DFT results

| Formula | Symmetry | Case | Method | Remark | Result | experiment |
|---|---|---|---|---|---|---|
| zircon-type hafnium orthosilicate | - | under an applied pressure of 12 GPa | PET-OMAD-S (machine-learned potential) | - | G$_{Hill}$ 115.9 GPa; VRH Young's modulus 305.7 GPa; C11 523.4 GPa; C12 104.5 GPa; C13 186.8 GPa; C33 536.8 GPa | HfSiO4 (I41/amd) at ambient pressure: Young's modulus = 297 GPa (powder, nanoindentation) |
| B2 cesium bromide | - | - | PBEsol | - | G$_{Hill}$ 9.51 GPa; VRH Young's modulus 23.79 GPa; C11 31.24 GPa; C12 8.19 GPa; C44 8.36 GPa | shear modulus = 8.81 GPa (CsCl structure, 300 K, Hill average of single-crystal constants, ultrasonic pulse), Young's modulus = 23 GPa (cubic, polycrystal, 293 K), C11 = 30.91 GPa (single crystal, 300 K), C12 = 8.27 GPa (CsCl type, single crystal, 286 K, adiabatic), C44 = 7.5 GPa (single crystal, 293 K, ultrasonic) |
| layered lithium cobaltate | - | - | PBEsol | - | G$_{Hill}$ 92.12 GPa; VRH Young's modulus 232.0 GPa; C11 370.1 GPa; C12 113.9 GPa; C13 76.25 GPa; C33 225.7 GPa | shear modulus = 80 GPa (pulse-echo ultrasound), Young's modulus = 198 GPa (pulse-echo ultrasound) |
| dicalcium germanide (Ca$_{2}$Ge) | Fm$\bar{3}$m | - | PET-OMAD-S (machine-learned potential) | - | G$_{Hill}$ 18.17 GPa; VRH Young's modulus 45.95 GPa; C11 66.46 GPa; C12 15.57 GPa; C44 14.46 GPa; ν (Hill average) 0.265 | - |
| AuCu3-type YSn$_{3}$ | Pm$\bar{3}$m | - | PET-OMAD-S (machine-learned potential) | - | G$_{Hill}$ 9.10 GPa; VRH Young's modulus 25.98 GPa; C11 61.04 GPa; C12 59.83 GPa; C44 27.46 GPa; frequency of the highest optical mode at Γ in the computed cell 151.7 1/cm | - |
| α-calcium fluoride | - | under an applied pressure of 16 GPa | PET-OMAD-S (machine-learned potential) | - | G$_{Hill}$ 56.17 GPa; VRH Young's modulus 150.8 GPa; C11 254.2 GPa; C12 111.4 GPa; C44 47.82 GPa; ν (Hill average) 0.342 | CaF2 (Fm-3m) at ambient pressure: Young's modulus = 108 GPa (polycrystal), C11 = 164.2 GPa (298 K, adiabatic), C44 = 33.9 GPa (293 K); CaF2 (fluorite, Fm-3m) at ambient pressure: shear modulus = 42.5 GPa, C12 = 44.8 GPa (single crystal, 298 K), Poisson's ratio = 0.29 (isotropic polycrystal average) |
| TiMoC | P3m1 | - | PET-OMat-S (machine-learned potential) | doubtful: the cell is unstable against strain in DFT | G$_{Hill}$ 87.70 GPa; VRH Young's modulus 231.0 GPa; C11 396.7 GPa; C12 121.3 GPa; C13 122.0 GPa; C33 368.2 GPa | - |
| layered LiRhO$_{2}$ | - | - | PET-OMAD-S (machine-learned potential) | - | G$_{Hill}$ 48.28 GPa; VRH Young's modulus 127.8 GPa; frequency of the highest optical mode at Γ in the computed cell 528.3 1/cm; ν (Hill average) 0.324; longitudinal sound speed in the polycrystalline material 5.413 km s⁻¹; v$_{t}$ (polycrystal) 2.763 km s⁻¹ | - |
| Sr3CaF8 | Pm-3m | - | PET-OMAD-S (machine-learned potential) | - | G$_{Hill}$ 37.00 GPa; VRH Young's modulus 95.08 GPa; frequency of the highest optical mode at Γ in the computed cell 361.2 1/cm; ΔH$_{mix}$ relative to CaF$_{2}$ (Fm$\bar{3}$m) and SrF$_{2}$ (Fm$\bar{3}$m) 9.718 meV/atom; ν (Hill average) 0.285; longitudinal sound speed in the polycrystalline material 5.455 km s⁻¹ | - |
| Hf$_{2}$CP | R3m | - | SevenNet-0 (machine-learned potential) | - | G$_{Hill}$ 22.87 GPa; VRH Young's modulus 64.61 GPa; C11 155.9 GPa; C12 94.19 GPa; C13 96.95 GPa; C33 239.9 GPa | - |
| VTa$_{2}$C$_{3}$ | P$\bar{3}$m1 | - | PET-OMat-S (machine-learned potential) | - | G$_{Hill}$ 188.2 GPa; VRH Young's modulus 466.2 GPa; C11 536.6 GPa; C12 174.8 GPa; C13 186.9 GPa; C33 508.9 GPa | - |
| Al$_{2}$BP$_{3}$ | Imm2 | - | PBEsol | - | G$_{Hill}$ 62.15 GPa; VRH Young's modulus 155.5 GPa; frequency of the highest optical mode at Γ in the computed cell 680.4 1/cm; ΔH$_{mix}$ relative to BP (F$\bar{4}$3m) and AlP (F$\bar{4}$3m) 157.8 meV/atom; ν (Hill average) 0.251; empirically predicted hardness H$_{V}$ 9.385 GPa | - |
| SrZn$_{2}$N$_{2}$ | P$\bar{3}$m1 | - | PET-OMAD-S (machine-learned potential) | - | G$_{Hill}$ 82.28 GPa; VRH Young's modulus 201.0 GPa; C11 222.2 GPa; C12 56.76 GPa; C13 73.87 GPa; C33 231.2 GPa | - |
| ordered AgBr$_{0.5}$Cl$_{0.5}$ | P4/mmm | - | optB88-vdW | - | G$_{Hill}$ 8.52 GPa; VRH Young's modulus 24.00 GPa; ΔH$_{mix}$ relative to AgCl (Fm$\bar{3}$m) and AgBr (Fm$\bar{3}$m) 7.354 meV/atom; ν (Hill average) 0.409; longitudinal sound speed in the polycrystalline material 3.079 km s⁻¹; v$_{t}$ (polycrystal) 1.207 km s⁻¹ | - |
| BeHgS2 | P-4m2 | - | PET-OMAD-S (machine-learned potential) | - | G$_{Hill}$ 31.50 GPa; VRH Young's modulus 82.83 GPa; frequency of the highest optical mode at Γ in the computed cell 530.8 1/cm; ν (Hill average) 0.315; longitudinal sound speed in the polycrystalline material 4.412 km s⁻¹; v$_{t}$ (polycrystal) 2.295 km s⁻¹ | - |
| Cd3STe2 | I-4m2 | - | PET-OMAD-S (machine-learned potential) | - | G$_{Hill}$ 13.93 GPa; VRH Young's modulus 37.84 GPa; C11 69.87 GPa; C12 25.94 GPa; C13 38.87 GPa; C33 54.04 GPa | - |
| PbGe$_{2}$Te$_{2}$Se | P1 | - | PET-OMat-S (machine-learned potential) | - | G$_{Hill}$ 15.30 GPa; VRH Young's modulus 39.15 GPa; ν (Hill average) 0.280; longitudinal sound speed in the polycrystalline material 2.807 km s⁻¹; v$_{t}$ (polycrystal) 1.553 km s⁻¹; elastic Debye temperature θ$_{D}$ 165.8 K | - |
| Na2MnN2 | P-3m1 | - | SevenNet-l3i5 (machine-learned potential) | - | G$_{Hill}$ 22.54 GPa; VRH Young's modulus 59.94 GPa; C11 176.4 GPa; C12 68.35 GPa; C13 20.91 GPa; C33 56.53 GPa | - |
| Lu$_{3}$TiN$_{4}$ | Pm$\bar{3}$m | - | PBEsol | - | G$_{Hill}$ 166.0 GPa; VRH Young's modulus 392.6 GPa; frequency of the highest optical mode at Γ in the computed cell 541.4 1/cm; ΔH$_{mix}$ relative to LuN (Fm$\bar{3}$m) and TiN (Fm$\bar{3}$m) 106.2 meV/atom; ν (Hill average) 0.182; longitudinal sound speed in the polycrystalline material 6.287 km s⁻¹ | - |
| CoRuAl$_{2}$ | P4/mmm | 1/1 SL | r2SCAN | - | G$_{Hill}$ 126.6 GPa; VRH Young's modulus 315.1 GPa; ħω_p (directional average) 5.459 eV; Drude ħω_p (ab-plane component) 5.682 eV; Drude plasma energy ħω_p along the c axis 4.985 eV; product of resistivity and electron mean free path, averaged over directions 10.46 10⁻¹⁶ Ω m² | - |
| calcium acetylide (CaC$_{2}$) | I4/mmm | - | MACE-MPA-0 (machine-learned potential) | - | G$_{Hill}$ 21.59 GPa; VRH Young's modulus 58.29 GPa; C11 106.8 GPa; C12 43.10 GPa; C13 19.72 GPa; C33 219.8 GPa | - |
| B2 cesium chloride | - | under an applied pressure of 6 GPa | PET-OMAD-S (machine-learned potential) | - | G$_{Hill}$ 22.96 GPa; VRH Young's modulus 59.15 GPa; C11 68.33 GPa; C12 35.64 GPa; C44 28.83 GPa; ν (Hill average) 0.288 | CsCl (CsCl structure, Pm-3m) at ambient pressure: C12 = 9.2 GPa (single crystal, 298 K, adiabatic, ultrasonic), C44 = 8.2 GPa (298 K, adiabatic); CsCl (Pm-3m) at ambient pressure: shear modulus = 10 GPa, Young's modulus = 25 GPa, C11 = 36.706 GPa (300 K); CsCl (cubic, Pm-3m) at ambient pressure: Poisson's ratio = 0.27 (293 K, polycrystal average from single-crystal data) |
| RuIr | P4/mmm | - | MACE-MPA-0 (machine-learned potential) | - | G$_{Hill}$ 249.1 GPa; VRH Young's modulus 616.5 GPa; C11 752.6 GPa; C12 157.8 GPa; C13 263.2 GPa; C33 650.1 GPa | - |
| ordered Mg$_{0.5}$Cd$_{0.5}$Te | P3m1 | - | PET-OMAD-S (machine-learned potential) | - | G$_{Hill}$ 12.01 GPa; VRH Young's modulus 32.54 GPa; C11 54.52 GPa; C12 31.73 GPa; C13 25.44 GPa; C33 61.61 GPa | - |
| CuGaSeTe | P3m1 | - | PET-MAD-S 1.6 (machine-learned potential) | - | G$_{Hill}$ 24.21 GPa; VRH Young's modulus 63.23 GPa; C11 95.18 GPa; C12 43.72 GPa; C13 26.58 GPa; C33 105.0 GPa | - |
| TiWRuAg | P4mm | - | MACE-MPA-0 (machine-learned potential) | doubtful: it relaxed to a cell whose proportions differ from the given one's by over 8% | G$_{Hill}$ 52.46 GPa; VRH Young's modulus 143.7 GPa; C11 247.0 GPa; C12 189.9 GPa; C13 162.4 GPa; C33 181.9 GPa | - |
| 2H-tin(IV) sulfide | P$\bar{3}$m1 | -2.25% axial strain in the [1$\bar{1}$00] direction | PBE+D3(BJ) | - | G$_{Hill}$ 23.35 GPa; VRH Young's modulus 57.99 GPa; strain energy 4.332 meV/atom; σ$_{uniaxial}$ (tensile > 0) -2.654 GPa; ν (Hill average) 0.242 | - |
| GeSiC2 | P-4m2 | -2% biaxial strain in the (100) plane | PBEsol | - | G$_{Hill}$ 172.2 GPa; VRH Young's modulus 414.2 GPa; strain energy 14.81 meV/atom; mean in-plane normal stress in the tension-positive convention -10.75 GPa; ν (Hill average) 0.203 | - |
| Ti$_{2}$HfC$_{3}$ | I4/mmm | - | PET-MAD-S 1.6 (machine-learned potential) | - | G$_{Hill}$ 173.6 GPa; VRH Young's modulus 413.9 GPa; C11 454.4 GPa; C12 125.7 GPa; C13 92.70 GPa; C33 486.4 GPa | - |
| CdHgSeTe | P3m1 | - | LDA | - | G$_{Hill}$ 12.18 GPa; VRH Young's modulus 34.00 GPa; C11 72.39 GPa; C12 49.29 GPa; C13 41.03 GPa; C33 82.57 GPa | - |
| Ru3Ni | P-6m2 | - | PET-OMAD-S (machine-learned potential) | - | G$_{Hill}$ 142.9 GPa; VRH Young's modulus 368.2 GPa; C11 507.4 GPa; C12 187.8 GPa; C13 176.5 GPa; C33 514.3 GPa | - |
| Sc3In | Pm-3m | - | PET-OMAD-S (machine-learned potential) | - | G$_{Hill}$ 39.78 GPa; VRH Young's modulus 97.31 GPa; C11 94.10 GPa; C12 40.80 GPa; C44 52.03 GPa; ν (Hill average) 0.223 | - |